Simulation summary

## Y20CrSi11 (Amm2)
DFT (r2SCAN) results
ΔHf: -0.68 eV atom⁻¹

## orthorhombic Mg2CdSc6Ga3 (Cmmm)
DFT-LDA results
remark: doubtful: it includes the strain energy of another functional's geometry
ΔHf: -0.42 eV atom⁻¹

## Na4SnO3 (Cc)
DFT (r2SCAN) results
ΔHf: -1.54 eV atom⁻¹

## trigonal Y8TiB12CO2 (P-3m1)
DFT (r2SCAN) results
ΔHf: -1.07 eV atom⁻¹

## rhombohedral Ca2ZnMoO6 (R3)
DFT (r2SCAN) results
ΔHf: -2.57 eV atom⁻¹

## monoclinic ordered In0.5Al0.5Cl3 (C2)
DFT-LDA results
remark: doubtful: it includes the strain energy of another functional's geometry
ΔHf: -1.53 eV atom⁻¹

## rhombohedral Rb3Tb3TeS8 (R-3m)
r2SCAN+rVV10 results
ΔHf: -1.74 eV atom⁻¹

## orthorhombic MnGaAlTe3Se (Pmn21)
r2SCAN+rVV10 results
ΔHf: -0.57 eV atom⁻¹

## monoclinic NaTaMoO6 (Cc)
hybrid DFT (HSE06) results
ΔHf: -2.38 eV atom⁻¹

## monoclinic BaNi3Se4 (Pc)
DFT (r2SCAN) results
ΔHf: -0.80 eV atom⁻¹

## Cs2AgVSe4 (Fddd)
r2SCAN+rVV10 results
ΔHf: -1.05 eV atom⁻¹

## monoclinic RbRe3Cl10 (C2/m)
r2SCAN+rVV10 results
ΔHf: -1.13 eV atom⁻¹

## In0.667Sc5.333WO12 (R-3), randomly mixed alloy
DFT (r2SCAN) results
ΔHf: -3.37 eV atom⁻¹

## hexagonal BaPt (P63/mmc)
DFT (r2SCAN) results
ΔHf: -0.89 eV atom⁻¹

## Zr5Sn2Si2 (Cmce)
DFT (r2SCAN) results
ΔHf: -0.77 eV atom⁻¹

## rhombohedral MnSiF6 (R-3)
r2SCAN+U results
ΔHf: -3.29 eV atom⁻¹

## perovskite KZnF3
AM05 results
ΔHf: -2.46 eV atom⁻¹

## triclinic V2Mo2O7 (P-1)
DFT (r2SCAN) results
ΔHf: -2.32 eV atom⁻¹

## orthorhombic Sc6Pd3LiAg2 (Immm)
DFT (r2SCAN) results
ΔHf: -0.55 eV atom⁻¹

## rhombohedral Ca2Al7 (R-3m)
DFT (r2SCAN) results
ΔHf: -0.22 eV atom⁻¹

## monoclinic Ag3In2GaTe6 (C2)
AM05 results
remark: doubtful: it includes the strain energy of another functional's geometry
ΔHf: -0.23 eV atom⁻¹

## monoclinic Cs2PuS3 (P21/m)
r2SCAN+rVV10 results
ΔHf: -1.69 eV atom⁻¹

## orthorhombic Pd4Si (Fdd2)
DFT (r2SCAN) results
ΔHf: -0.41 eV atom⁻¹

## cubic SiAs2
DFT-LDA results
ΔHf: -0.02 eV atom⁻¹
measured: SiAs2 (Pbam): formation enthalpy -11.1 kJ/mol (298 K, direct synthesis drop calorimetry)

## hexagonal ScNb2B6 (P6/mmm)
DFT (r2SCAN) results
ΔHf: -0.90 eV atom⁻¹

## O3-NaVS2 (R-3m)
DFT (r2SCAN) results
ΔHf: -1.33 eV atom⁻¹

## monoclinic Ag4OF (P2/m)
DFT (r2SCAN) results
ΔHf: -0.44 eV atom⁻¹

## monoclinic MgRh6B5 (C2/m)
DFT (r2SCAN) results
ΔHf: -0.41 eV atom⁻¹

## Cs3CdH5 (I4/mcm)
DFT (r2SCAN) results
ΔHf: -0.27 eV atom⁻¹

## orthorhombic YNiPtB2C (Cmmm), superlattice period 2 + 2
MACE-MPA-0 (machine-learned potential) results
ΔHf: -0.58 eV atom⁻¹

## tetragonal Sr3PbCl8 (I4/mmm)
r2SCAN+rVV10 results
ΔHf: -2.55 eV atom⁻¹

## Ca2Pd3Ag (R-3m)
rMS-RPBEl results
ΔHf: -0.57 eV atom⁻¹